r2SCAN+U run on CrVO4-type TiPO4 in No. 63 finished: isochoric heat capacity (50 K) = 7.8 J/(mol K), isochoric heat capacity (100 K) = 31.8 J/(mol K), isochoric heat capacity (200 K) = 71.4 J/(mol K), isochoric heat capacity (298 K) = 95.4 J/(mol K), isochoric heat capacity (600 K) = 129.0 J/(mol K), isochoric heat capacity (1000 K) = 141.0 J/(mol K)
r2SCAN+U run on Ag2FeScO4 in No. 164 finished: isochoric heat capacity (50 K) = 36.8 J/(mol K), isochoric heat capacity (100 K) = 75.2 J/(mol K), isochoric heat capacity (200 K) = 132.0 J/(mol K), isochoric heat capacity (298 K) = 161.6 J/(mol K), isochoric heat capacity (600 K) = 188.0 J/(mol K), isochoric heat capacity (1000 K) = 195.2 J/(mol K)
DFT-r2SCAN run on CoV2S4 in No. 12 finished: isochoric heat capacity (50 K) = 23.8 J/(mol K), isochoric heat capacity (100 K) = 76.3 J/(mol K), isochoric heat capacity (200 K) = 135.1 J/(mol K), isochoric heat capacity (298 K) = 154.7 J/(mol K), isochoric heat capacity (600 K) = 169.4 J/(mol K), isochoric heat capacity (1000 K) = 172.9 J/(mol K)
DFT-r2SCAN run on TmCoIn5 in P4/mmm finished: isochoric heat capacity (50 K) = 79.8 J/(mol K), isochoric heat capacity (100 K) = 137.2 J/(mol K), isochoric heat capacity (200 K) = 163.8 J/(mol K), isochoric heat capacity (298 K) = 169.4 J/(mol K), isochoric heat capacity (600 K) = 173.6 J/(mol K), isochoric heat capacity (1000 K) = 174.3 J/(mol K)
DFT-r2SCAN run on KB3H8 in P21/m finished: isochoric heat capacity (50 K) = 34 J/(mol K), isochoric heat capacity (100 K) = 62 J/(mol K), isochoric heat capacity (200 K) = 91 J/(mol K), isochoric heat capacity (298 K) = 119 J/(mol K), isochoric heat capacity (600 K) = 187 J/(mol K), isochoric heat capacity (1000 K) = 236 J/(mol K)
DFT-r2SCAN run on Fe12CoGe3 in Pm-3m finished: isochoric heat capacity (50 K) = 77 J/(mol K), isochoric heat capacity (100 K) = 216 J/(mol K), isochoric heat capacity (200 K) = 334 J/(mol K), isochoric heat capacity (298 K) = 368 J/(mol K), isochoric heat capacity (600 K) = 390 J/(mol K), isochoric heat capacity (1000 K) = 397 J/(mol K)
r2SCAN+rVV10 run on Ba2CaIn2As4 in No. 12 finished: isochoric heat capacity (50 K) = 101.7 J/(mol K), isochoric heat capacity (100 K) = 171.9 J/(mol K), isochoric heat capacity (200 K) = 208.8 J/(mol K), isochoric heat capacity (298 K) = 216.9 J/(mol K), isochoric heat capacity (600 K) = 222.3 J/(mol K), isochoric heat capacity (1000 K) = 224.1 J/(mol K)
r2SCAN+rVV10 run on Ca3Sb2 in No. 164 finished: isochoric heat capacity (50 K) = 50.0 J/(mol K), isochoric heat capacity (100 K) = 92.0 J/(mol K), isochoric heat capacity (200 K) = 114.5 J/(mol K), isochoric heat capacity (298 K) = 120.0 J/(mol K), isochoric heat capacity (600 K) = 123.5 J/(mol K), isochoric heat capacity (1000 K) = 124.5 J/(mol K)
DFT-r2SCAN run on DyTiO3Cl in No. 12 finished: isochoric heat capacity (50 K) = 22.2 J/(mol K), isochoric heat capacity (100 K) = 55.8 J/(mol K), isochoric heat capacity (200 K) = 97.8 J/(mol K), isochoric heat capacity (298 K) = 118.8 J/(mol K), isochoric heat capacity (600 K) = 140.4 J/(mol K), isochoric heat capacity (1000 K) = 145.8 J/(mol K)
DFT-r2SCAN run on D019 ZrNi3 in No. 194 finished: isochoric heat capacity (50 K) = 17.2 J/(mol K), isochoric heat capacity (100 K) = 55.6 J/(mol K), isochoric heat capacity (200 K) = 84.8 J/(mol K), isochoric heat capacity (298 K) = 92.8 J/(mol K), isochoric heat capacity (600 K) = 98.0 J/(mol K), isochoric heat capacity (1000 K) = 99.2 J/(mol K)
r2SCAN+U run on orthorhombic ErMnO3 finished: isochoric heat capacity (50 K) = 15.0 J/(mol K), isochoric heat capacity (100 K) = 39.0 J/(mol K), isochoric heat capacity (200 K) = 77.5 J/(mol K), isochoric heat capacity (298 K) = 97.5 J/(mol K), isochoric heat capacity (600 K) = 116.5 J/(mol K), isochoric heat capacity (1000 K) = 121.5 J/(mol K) [measured: ErMnO3 (P63cm): heat capacity 104.8 J/(mol K) (298 K)]
r2SCAN+U run on BaSrMn2O5 in No. 123 finished: isochoric heat capacity (50 K) = 26.1 J/(mol K), isochoric heat capacity (100 K) = 80.1 J/(mol K), isochoric heat capacity (200 K) = 153.0 J/(mol K), isochoric heat capacity (298 K) = 184.5 J/(mol K), isochoric heat capacity (600 K) = 213.3 J/(mol K), isochoric heat capacity (1000 K) = 220.5 J/(mol K)